Ge2LaRu2 (space group I4/mmm, No. 139) was studied in PBEsol, where its e-ph-limited resistivity at 300 K, minimised over current direction equals 9.84 uOhm cm, its electrical resistivity anisotropy ratio (max/min) equals 2.94, its electron-phonon resistivity at 77 K in the Ziman approximation equals 2.99 uOhm cm, its temperature coefficient of the phonon-limited resistivity at 300 K equals 0.36 % per K, its Drude relaxation time at 300 K equals 16.5 fs and its plasma frequency (PBEsol) equals 4.11 eV.
Within r2SCAN, the point defect As_{Si} in LaRuSi (space group P4/nmm, No. 129) (substituted fraction x = 1/8) is found to have a unit cell dimension a of 4.244 angstrom, a unit cell dimension c of 7.195 angstrom, an avg. dopant–NN distance (4 neighbors) of 2.509 angstrom and a relative change in mean atomic volume of -0.023 %.
CuNiF5 (space group C2) was studied in r2SCAN+U, where its magnetization M equals 0.57 Bohr magnetons per atom.
BRe3Si2Ta3 (space group P-62m, No. 189) was studied in r2SCAN, where its crystallographic density Dx equals 15.50 g/cm^3, its energy above the convex hull of competing phases equals -29 meV/atom, its cohesive energy (E_coh) equals 7.50 eV/atom and its D(EF) equals 0.39 per eV per atom.
C2O3Sc (space group C2/m, No. 12) was studied in HSE06, where its calculated smallest direct gap equals 3.61 eV.
Ga2NP (space group P3m1, No. 156) was studied in PBE, where its mean density of states in a window of roughly ±0.2 eV centred on EF equals 0.077 states/eV per atom.
hexagonal close-packed Re (biaxially strained by -2.4% in the (0001) plane) was studied in PBEsol, where its mean density of states in a window of roughly ±0.2 eV centred on EF equals 0.729 states/eV per atom, its average Fermi velocity equals 5.946 10⁵ m/s, its direction-averaged Drude plasma frequency equals 8.374 eV, its in-plane Drude plasma frequency equals 7.685 eV, its bare c-axis plasma frequency ωp,c equals 9.605 eV and its ρ0λ averaged over transport directions equals 5.405 10⁻¹⁶ Ω m².
Within Boltzmann transport at a constant relaxation time (r2SCAN's bands fitted to HSE06's, with spin-orbit coupling), Cl15Cs3Nb2 (space group P321, No. 150) (temperature: 300, bands: hse06, doping: 19) is found to have a thermopower at n = 10¹⁹ cm⁻³ and T = 300 K within the constant scattering time approximation of -563 uV/K, an electron conductivity effective mass at 300 K and a carrier concentration of 10¹⁹ cm⁻³ of 45.8 m0, a Fermi surface complexity factor at an electron concentration of 10¹⁹ cm⁻³ and 300 K of 0.1, a power factor S²σ at optimal electron doping at 300 K for a relaxation time of 10 fs of 1.5 μW/(cm K²), a best-axis power factor S²σ at optimal electron doping at 300 K for a relaxation time of 10 fs of 1.8 μW/(cm K²) and an n-type power factor anisotropy at 300 K (best-axis peak over worst-axis value at the same doping) of 2.3.
Within PBE0, LuS4V (space group I4_1/amd, No. 141) is found to have a calculated Eg^dir of 2.230 eV.
Within PBEsol, ordered Sc0.5In0.5N (space group P4/mmm, No. 123) (shear strain of +1.8% between the [001] and [110] directions) is found to have a bulk elastic modulus of 195 GPa.
cubic BaF2 (pressurized to 7.5 GPa) was studied in HSE06, where its calculated Eg^dir equals 9.482 eV. Experimentally, BaF2 (fluorite, Fm-3m) at ambient pressure has a smallest direct gap of 11.0 eV (single crystal, Γ15-Γ1 interband transition, above exciton peak, reflection spectra).
A sheet of alpha-SnO (space group P4/nmm) (3 layers) was studied in r2SCAN+rVV10, where its cleavage energy Ecl equals 0.53 J/m^2.
A 2D form of S2Se2SnZr (space group P2/m, No. 10) (thickness 1 layer) was studied in PBE+D3(BJ), where its cleavage energy Ecl equals 0.37 J/m^2.
Within r2SCAN+rVV10, Fr2NaSbI6 (space group I4/m) is found to have a volume per atom of 44.6 A^3/atom.
Within HSE06+D3, O6TeU (space group Cmcm, No. 63) is found to have a volume per atom of 17.1 A^3/atom.
Pb2Pd2Sr (space group I4/mmm, No. 139) was studied in r2SCAN, where its crystallographic density Dx equals 9.16 g/cm^3, its cohesive energy (E_coh) equals 3.65 eV/atom and its D(EF) equals 0.545 per eV per atom.
La2RhCuPb (space group Pmc21) was studied in r2SCAN, where its magnetization M equals 0.00 Bohr magnetons per atom.
AgIr (space group P4/mmm, No. 123) was studied in TPSS, where its mean density of states in a window of roughly ±0.4 eV centred on EF equals 1.189 states/eV per atom, its spin polarization near the Fermi level equals -14.83 % and its highest spin magnetic moment among all atomic sites equals 0.668 μB.
Within r2SCAN+U, Ac2NiO6Pd (space group R-3, No. 148) is found to have a maximum on-site magnetic moment of 1.61 μB, a magnetization of 0.00 T and a magnetic energy difference ΔE = E_other − EFM (lowest-energy other order) of -40 meV per magnetic atom.
Within r2SCAN, AuGdNi4 (space group F-43m, No. 216) is found to have a crystallographic density Dx of 11.64 g/cm^3, an energy above the convex hull of competing phases of 36 meV/atom, a cohesive energy (E_coh) of 4.66 eV/atom and a D(EF) of 0.79 per eV per atom.
AlNaSi (space group P4/nmm, No. 129) (+2% biaxial strain in (001), no Poisson relaxation) was studied in PBEsol, where its mean nearest-neighbour distance equals 2.770 angstrom, its minimum first-shell distance around Na equals 3.148 angstrom and its largest Na–ligand distance in the first coordination shell equals 3.580 angstrom.
Cl2CsInS (space group Pnma, No. 62) was studied in r2SCAN+rVV10, where its volume per atom equals 30.8 A^3/atom.
Cs3LiSn4 (space group Pmmn) was studied in PBE, where its crystallographic density Dx equals 3.99 g/cm^3 and its cohesive energy (E_coh) equals 2.39 eV/atom.
WC-type VN (space group P-6m2) was studied in PBEsol (remark: doubtful), where its bulk resistivity at room temperature equals 19.0 uOhm cm. In the lab, VN (cubic (A1), Fm-3m) shows a resistivity of 86 μΩ cm.
P2SbSe6Tl (space group Pc, No. 7) was studied in r2SCAN+rVV10, where its crystallographic density Dx equals 5.28 g/cm^3, its energy above the convex hull of competing phases equals 15 meV/atom and its cohesive energy (E_coh) equals 3.09 eV/atom.
Within r2SCAN+rVV10, BaBi2Zn (space group I4/mmm, No. 139) is found to have a magnetization M of 0.00 Bohr magnetons per atom.
Within PBEsol, CHfN2Ti2 (space group P3m1, No. 156) is found to have a mean density of states in a window of roughly ±0.2 eV centred on EF of 0.355 states/eV per atom, a polycrystalline shear modulus in the Voigt-Reuss-Hill approximation of 191.0 GPa, a polycrystalline Young's modulus (Hill) of 465.5 GPa, an elastic stiffness c11 of 519.1 GPa, an elastic stiffness c12 of 139.6 GPa and an elastic stiffness c13 of 166.4 GPa.
BrMoP (space group P-6m2, No. 187) (pressurized to 6 GPa) was studied in optB88-vdW, where its calculated band gap Eg equals 0.00 eV.
half-Heusler ScNiSb (space group F-43m) (at 5 GPa) was studied in PBEsol, where its lowest optical phonon frequency at Γ (imaginary shown as negative) equals 219.5 cm⁻¹, its orientation-averaged phonon thermal conductivity at 300 K equals 19.96 W m-1 K-1 and its direction-averaged lattice contribution to the thermal conductivity at 300 K with every element isotopically pure equals 20.70 W m-1 K-1. Measurements on ScNiSb (F-43m) at ambient pressure find a thermal conductivity of 8.1 W/(m K) (295 K, measured total).
Ga3Li2Ni2Zn (space group Pn-3m, No. 224) was studied in PBE, where its formation enthalpy equals -0.36 eV/atom.
Be2Zr (space group P6/mmm, No. 191) was studied in r2SCAN+rVV10, where its hyperbolic window width ΔE equals 0.00 eV, its chroma equals 16, its L* colour parameter equals 75, its a* (CIE 1976 L*a*b*) equals 6, its b* value equals 15 and its minimum plasma energy over polarizations equals 4.40 eV.
monoclinic NaS2Sb was studied in the Wannier-Mott model (on r2SCAN's masses and permittivity) (remark: by the Wannier-Mott model), where its calculated binding energy of the exciton associated with the optical gap equals 0.05 eV.